DFT results

Within DFT (r2SCAN), Ba3(BO3)2 (barium orthoborate) in C2/m is found to have a K0 of 61 GPa.

Bi3ZrIr4O14 in R-3m was studied in DFT (r2SCAN), where its K0 equals 218 GPa.

Y5ZnGa2 in I4/mcm was studied in DFT (r2SCAN), where its K0 equals 58 GPa.

Within DFT (PBEsol), CaCuZn2 in R3m is found to have a K0 of 55 GPa.

IrPdZnGa in F-43m was studied in DFT (PBEsol), where its K0 equals 206 GPa.

Al2ScGaN4 in R3m was studied in PET-OMAD-S+D3(BJ) (machine-learned potential), where its K0 equals 236 GPa.

Within DFT (r2SCAN), V4Ge2CN in P-3m1 is found to have a K0 of 153 GPa.

Y6Bi2SbSe3 in C2/m was studied in r2SCAN+rVV10, where its K0 equals 72 GPa.

NbFeNi2 in I4/mmm was studied in DFT (r2SCAN), where its K0 equals 200 GPa.

Li8Bi2PdO10 in C2/m was studied in DFT (r2SCAN), where its K0 equals 82 GPa.

Within r2SCAN+rVV10, As2O3 (arsenic trioxide) in P2_1 is found to have a K0 of 20 GPa. When As2O3 (P21/c) is measured, the bulk modulus is 21 GPa (synchrotron powder diffraction in helium to 30 GPa).

Within r2SCAN+rVV10, CsGa3Th3Te3 in C2/m is found to have a K0 of 40 GPa.

CaRu2Al9 in P6/mmm was studied in DFT (r2SCAN), where its K0 equals 91 GPa.

Within MACE-MPA-0 (machine-learned potential), YZr2Zn9 in R-3m is found to have a K0 of 81 GPa.

MgMnTe2 in P-4m2 was studied in DFT (r2SCAN), where its K0 equals 39 GPa.

Within DFT (r2SCAN), CaYPt2Ga4 in Amm2 is found to have a K0 of 97 GPa.

NiCu in Pm-3m was studied in DFT (PBEsol) (remark: doubtful: the cell is unstable against strain in DFT), where its K0 equals 194 GPa.

ferroelectric lithium niobate in R3c was studied in HSEsol, where its K0 equals 124 GPa. When LiNbO3 (R3c) is measured, the bulk modulus is 114.9 GPa (trigonal, single crystal, 293 K, Hill average of single-crystal constants, adiabatic, resonance).

Li2(OH)Cl (lithium hydroxide chloride) in Pnma was studied in DFT (r2SCAN), where its K0 equals 24 GPa.

Within SevenNet-l3i5 (machine-learned potential), MgCaZn3O5 in Imm2 is found to have a K0 of 111 GPa.

Within r2SCAN+U, Sr4MnRuO8 in Cmmm is found to have a K0 of 127 GPa.

Ni(NH3)2Br2 in C2/m was studied in r2SCAN+U+rVV10, where its K0 equals 23 GPa.

Within DFT (r2SCAN), Sc3Ta2NbC6 in C2/m is found to have a K0 of 241 GPa.

Within DFT (r2SCAN), Ti4Mo2C3P3 in C2/c is found to have a K0 of 215 GPa.

Within DFT (r2SCAN), Ba3MgIn2 in P4/mmm is found to have a K0 of 22 GPa.

LaLuCu2O2Te2 in P4mm was studied in MACE-MPA-0+D3(BJ) (machine-learned potential), where its K0 equals 65 GPa.

Within DFT (r2SCAN), Ca5Ni17Ge8 in Amm2 is found to have a K0 of 120 GPa.

Within DFT (r2SCAN), thortveitite-type yttrium disilicate is found to have a K0 of 148 GPa. Experiment gives Y2Si2O7 (γ, P21/c) a bulk modulus of 112 GPa (ceramic).

SrFeN2 in P-1 was studied in r2SCAN+rVV10, where its K0 equals 92 GPa.

K3AlGa2Sb3H3 in Cm was studied in DFT (PBEsol), where its K0 equals 27 GPa.

Within r2SCAN+U, Ca2AlMoO6 in P2_1/c is found to have a K0 of 188 GPa.

BaGd2Se3 in C2/m was studied in DFT (PBEsol), where its K0 equals 63 GPa.